BaCa(CO₃)₂ (space group #148) / PBEsol / volume: 14.0 Å^3/atom [measured: BaCa(CO3)2 (P21): volume = 13.45 Å³/atom (diffraction)]
MnPdF4 (space group P2/c) / r²SCAN+U / volume: 13.3 Å^3/atom
4H-Ge, under an applied pressure of 6 GPa / SevenNet-0 (machine-learned potential) / volume: 21.5 Å^3/atom [measured: Ge (Fd-3m) at ambient pressure: volume = 22.64 Å³/atom (298 K, diffraction)]
Si₂GeC (space group #115) / PBE / volume: 15.4 Å^3/atom
potassium technetium hydride (K₂TcH₉) (space group #155) / r2SCAN / volume: 14.3 Å^3/atom
antiperovskite Sr₃NBi / PBE / volume: 29.1 Å^3/atom
bismuth rhenium oxide (BiRe₃O₁₂) (space group #176) / r²SCAN+rVV10 / volume: 15.7 Å^3/atom
NaSbS₂ (space group #166) / r2SCAN / volume: 22.8 Å^3/atom [measured: NaSbS2 (P-1): volume = 23.95 Å³/atom (diffraction)]
alpha′-Ag3In (space group Pm-3m), at 5 GPa / r²SCAN+D3(BJ) / volume: 17.2 Å^3/atom [measured: Ag3In (Pm-3m) at ambient pressure: volume = 17.79 Å³/atom (diffraction)]
Cd₃Se₂Te (space group #156) / bond-order (force field) / volume: 29.5 Å^3/atom
Na₂C₃O₇ (space group #4) / r2SCAN / volume: 14.0 Å^3/atom
tantalum tungsten molybdenum carbide (TaW₂MoC₄) (space group #25) / PBE / volume: 10.8 Å^3/atom